Simulation summary

1. cubic Y2HgS4 in Fd-3m, No. 227, temperature: 300: PET-OMAD, anharmonic (SCPH), at 300 K, on a structure that the potential relaxed and DFT didn't volume at 300 K by SCPH in a learned potential 24.90 Å³ per atom, vibrational entropy at 300 K by SCPH in a learned potential 236.6 J/(mol K)
2. BN in F-43m, at 20 GPa: PET-OMAD-S (machine-learned potential) mean linear thermal expansion coefficient at 300 K 1.495 10⁻⁶/K, mean Grüneisen parameter at 300 K 0.854, heat capacity at constant pressure at 300 K 15.688 J/(mol K), entropy at 298.15 K 6.616 J/(mol K) [observed: BN (P63/mmc) at ambient pressure: standard entropy = 15 J/(mol K) (298.15 K, evaluated compilation); BN (cubic, F-43m) at ambient pressure: heat capacity = 15.6 J/(mol K); BN (zinc blende, F-43m) at ambient pressure: linear thermal expansion coefficient = 1.2 10⁻⁶/K (300 K)]
3. monoclinic GaO in P21/m, No. 11: a learned potential, harmonic, on a structure that the potential relaxed and DFT didn't ratio of the lowest phonon gap's upper edge to its lower (1 if there is no gap) by a learned potential 1.02, zero-point energy by a learned potential 62.2 meV per atom, vibrational entropy at 298 K by a learned potential 45.2 J/(mol K)
4. ScO in Fm-3m: r²SCAN, harmonic ratio of the lowest phonon gap's upper edge to its lower (1 if there is no gap) by r2SCAN 1.42, zero-point energy by r2SCAN 57.5 meV per atom, vibrational entropy at 298 K by r2SCAN 39.6 J/(mol K), harmonic heat capacity at 298 K by r2SCAN 40.8 J/(mol K)
5. antifluorite Na2O: DFT (PBEsol) mean linear thermal expansion coefficient at 300 K 25.95 10⁻⁶/K, mean Grüneisen parameter at 300 K 1.451, heat capacity at constant pressure at 300 K 69.15 J/(mol K), entropy at 298.15 K 75.09 J/(mol K) [observed: heat capacity = 68.2 J/(mol K) (C1 type, 298 K), standard entropy = 75.04 J/(mol K) (298 K)]
6. tetragonal Li2MgZnAs2 in P-4m2, No. 115: DFT (PBEsol) mean linear thermal expansion coefficient at 300 K 16.06 10⁻⁶/K, mean Grüneisen parameter at 300 K 1.269, heat capacity at constant pressure at 300 K 137.34 J/(mol K), entropy at 298.15 K 170.34 J/(mol K)
7. YTiGe in P4/nmm: a learned potential, quasi-harmonic to first order, at constant pressure, on a structure that the potential relaxed and DFT didn't heat capacity at constant pressure at 300 K by a learned potential 71.1 J/(mol K)
8. A15 V3Sb in Pm-3n: DFT (PBEsol) lowest optical phonon at the zone centre (negative if imaginary) 110.5 cm⁻¹, mean linear thermal expansion coefficient at 300 K 8.050 10⁻⁶/K, mean Grüneisen parameter at 300 K 1.737, heat capacity at constant pressure at 300 K 93.76 J/(mol K), entropy at 298.15 K 106.88 J/(mol K)
9. BaCu8P4 in I4/m: PET-MAD corrected by r²SCAN, by thermodynamic integration heat of fusion by a potential corrected by DFT 200 kJ/mol, change of volume on melting by a potential corrected by DFT 8.0 %, melting point 1218 K
10. trigonal InGaN2 in P3m1, No. 156: DFT (PBEsol) entropy at 298.15 K 80.56 J/(mol K)
11. cubic ScN: DFT (PBEsol) mean linear thermal expansion coefficient at 300 K 7.607 10⁻⁶/K, mean Grüneisen parameter at 300 K 1.743, heat capacity at constant pressure at 300 K 38.00 J/(mol K), entropy at 298.15 K 29.62 J/(mol K) [observed: linear thermal expansion coefficient = 8.1 10⁻⁶/K (Debye-Scherrer X-ray diffraction), heat capacity = 37 J/(mol K), standard entropy = 30 J/(mol K)]
12. InTe-II: PBEsol, quasi-harmonic to first order, at constant pressure heat capacity at constant pressure at 300 K by PBEsol 51.6 J/(mol K) [observed: InTe (I4/mcm): heat capacity = 50.68 J/(mol K) (298.15 K, adiabatic calorimetry)]
13. B2 NiAl in Pm-3m, No. 221: PET-OMAD-S (machine-learned potential) mean linear thermal expansion coefficient at 300 K 14.29 10⁻⁶/K, mean Grüneisen parameter at 300 K 2.108, heat capacity at constant pressure at 300 K 45.96 J/(mol K), entropy at 298.15 K 52.84 J/(mol K) [observed: linear thermal expansion coefficient = 15.1 10⁻⁶/K (B2 (CsCl type)), heat capacity = 45.9 J/(mol K) (300 K), standard entropy = 12.93 cal/(mol K) (CsCl type, 298 K)]
14. cubic Cu2TiGa in Fm-3m, No. 225: PBEsol, quasi-harmonic to first order, at constant pressure heat capacity at constant pressure at 300 K by PBEsol 97.2 J/(mol K)
15. tetragonal Na2ZnSiS4 in I-42m, No. 121: PET-OMAD, quasi-harmonic to first order, at constant pressure (on a structure that the potential relaxed and DFT didn't) heat capacity at constant pressure at 300 K by a learned potential 187.2 J/(mol K)
16. tetragonal LaMg2Pt2 in I4/mmm, No. 139, element: La: PET-MAD, harmonic (on a structure that the potential relaxed and DFT didn't) ratio of the lowest phonon gap's upper edge to its lower (1 if there is no gap) by a learned potential 1.06, zero-point energy by a learned potential 27.8 meV per atom, vibrational entropy at 298 K by a learned potential 194.5 J/(mol K), harmonic heat capacity at 298 K by a learned potential 117.5 J/(mol K), mean frequency of La's vibrations by a learned potential 88 cm⁻¹, root-mean-square displacement of La along one axis at 298 K by a learned potential 0.098 Å